First-principles data

- LaPtNbO6 (P-1): HSE06 theoretical E_gap 2.10 eV
- YCu5Te (P4/mmm): r²SCAN (remark: doubtful: two programs disagree under PBEsol) nearest-neighbor distance averaged over all atoms 2.743 angstrom
- Ni3Fe8TeO18 (P3): r²SCAN+U (remark: the magnetic order is undecided) maximum local magnetic moment 3.96 Bohr magnetons, net magnetization 0.08 T, magnetic energy difference ΔE = E_other − EFM (lowest-energy other order) -173 meV per magnetic atom
- bytízite (Cu3SbSe3): PBEsol theoretical E_gap 0.42 eV; vs lab value: optical gap 0.95 eV (roughly, from a Tauc plot for an indirect gap, at room temperature, by optical absorption, on a powder)